DFT results

HSE run on CsSc5S8 (C2/m, No. 12) finished: calculated direct band gap = 2.71 eV, calculated electronic band gap E_g with SOC included = 2.53 eV
r²SCAN run on CsBiMoSe5 (P1, No. 1) finished: calculated direct band gap = 0.30 eV
r²SCAN+U+rVV10 run on CsCrVCl6 (P312, No. 149) finished: calculated direct band gap = 1.09 eV
HSE run on Tl2InTiBr6 (P-1, No. 2) finished: calculated direct band gap = 2.32 eV, calculated electronic band gap E_g with SOC included = 2.25 eV
HSEsol run on YBiSc2(BO3)4 (P1, No. 1) finished: calculated direct band gap = 5.54 eV, calculated electronic band gap E_g with SOC included = 4.63 eV, density = 4.62 g cm⁻³, energy relative to competing phases = 45 meV/atom
HSE run on Na2MgMnO4 (P2/m, No. 10) finished: calculated direct band gap = 3.47 eV
HSE run on Ba2LaCu2VO8 (P4/mmm, No. 123) finished: calculated direct band gap = 1.15 eV
HSE run on Cr2TeO6 (P42/mnm) finished: calculated direct band gap = 3.63 eV, density = 5.85 g cm⁻³, energy relative to competing phases = -129 meV/atom
HSE run on InAl3N4 (Cm) finished: calculated direct band gap = 3.50 eV, calculated electronic band gap E_g with SOC included = 3.50 eV
HSE run on KLuGeSe3 (P21/m) finished: calculated direct band gap = 1.61 eV, calculated electronic band gap E_g with SOC included = 1.50 eV
HSE run on Cd2ZrSnO6 (R3, No. 146) finished: calculated direct band gap = 3.70 eV, calculated electronic band gap E_g with SOC included = 3.69 eV, calculated minimum direct band gap with spin-orbit coupling = 3.69 eV
HSE run on Ca2SnO4 (Cmce) finished: calculated direct band gap = 4.77 eV, calculated electronic band gap E_g with SOC included = 4.77 eV, calculated minimum direct band gap with spin-orbit coupling = 4.78 eV; vs lab value: Ca2SnO4 (Pbam): band gap = 5.05 eV
HSE run on HfNF (Pmmn, No. 59) finished: calculated direct band gap = 3.47 eV, calculated electronic band gap E_g with SOC included = 3.48 eV, calculated minimum direct band gap with spin-orbit coupling = 3.48 eV
HSE run on SnP2Se6 (R3) finished: calculated direct band gap = 1.58 eV
HSE run on K2Fe2O(C2O4)2Cl2·4H2O (Fdd2, No. 43) finished: calculated direct band gap = 3.81 eV
GW (G0W0 from r²SCAN) run on Nb2Ir2InSb (I-42d, No. 122) finished: calculated direct band gap = 0.72 eV, quasiparticle weight at the valence band maximum = 0.78, quasiparticle weight at the conduction band minimum = 0.74, calculated electronic band gap E_g with SOC included = 0.72 eV, calculated minimum direct band gap with spin-orbit coupling = 0.75 eV
HSE run on C13H22O2 (Cc, No. 9) finished: calculated direct band gap = 4.96 eV, calculated electronic band gap E_g with SOC included = 4.96 eV
HSE run on Ba2CaAs2 (P21/c, No. 14) finished: calculated direct band gap = 2.11 eV, calculated electronic band gap E_g with SOC included = 2.09 eV
HSE run on SrCaTe4 (P4/nbm, No. 125) finished: calculated direct band gap = 1.72 eV, calculated electronic band gap E_g with SOC included = 0.69 eV, calculated minimum direct band gap with spin-orbit coupling = 1.66 eV
HSE run on SrPb2MnCl8 (P2/m, No. 10) finished: calculated direct band gap = 4.48 eV, calculated electronic band gap E_g with SOC included = 3.79 eV
GW (G0W0 from r²SCAN) run on CsHg(NO3)Cl2 (P63/mmc, No. 194) finished: calculated direct band gap = 6.07 eV, quasiparticle weight at the valence band maximum = 0.76, quasiparticle weight at the conduction band minimum = 0.84, calculated electronic band gap E_g with SOC included = 6.07 eV, calculated minimum direct band gap with spin-orbit coupling = 6.07 eV; vs lab value: band gap = 3.1 eV
HSE run on Li2NbS3 (P-1, No. 2) finished: calculated direct band gap = 1.19 eV, calculated electronic band gap E_g with SOC included = 1.07 eV
HSE run on Sr2P2S6 (P21/c, No. 14) finished: calculated direct band gap = 4.27 eV, calculated electronic band gap E_g with SOC included = 4.26 eV
HSE run on TlGeIBr2 (Cm) finished: calculated direct band gap = 1.08 eV, calculated electronic band gap E_g with SOC included = 1.00 eV, calculated minimum direct band gap with spin-orbit coupling = 1.02 eV
HSE run on Li3InF6 (P21/c, No. 14) finished: calculated direct band gap = 7.74 eV, calculated electronic band gap E_g with SOC included = 7.70 eV
HSE run on Fe7O8 (P-1) finished: calculated direct band gap = 1.48 eV
HSE run on HgZn2Se3 (Cc, No. 9) finished: calculated direct band gap = 1.39 eV, calculated electronic band gap E_g with SOC included = 1.26 eV
r²SCAN+U+rVV10 run on TlVAsI6 (P312, No. 149) finished: calculated direct band gap = 1.75 eV, calculated electronic band gap E_g with SOC included = 1.59 eV
r²SCAN+rVV10 run on K3LiZr2Te6 (C2/m, No. 12) finished: calculated direct band gap = 1.28 eV, calculated electronic band gap E_g with SOC included = 0.68 eV
r²SCAN+U run on LiCrGeO4 (Imma, No. 74) finished: calculated direct band gap = 3.59 eV
HSE run on Na2Li2TiS4 (I-42m, No. 121) finished: calculated direct band gap = 3.96 eV, calculated electronic band gap E_g with SOC included = 3.74 eV
HSE run on Na2InSn2Cl7 (Imm2, No. 44) finished: calculated direct band gap = 2.68 eV, calculated electronic band gap E_g with SOC included = 2.59 eV, calculated minimum direct band gap with spin-orbit coupling = 2.59 eV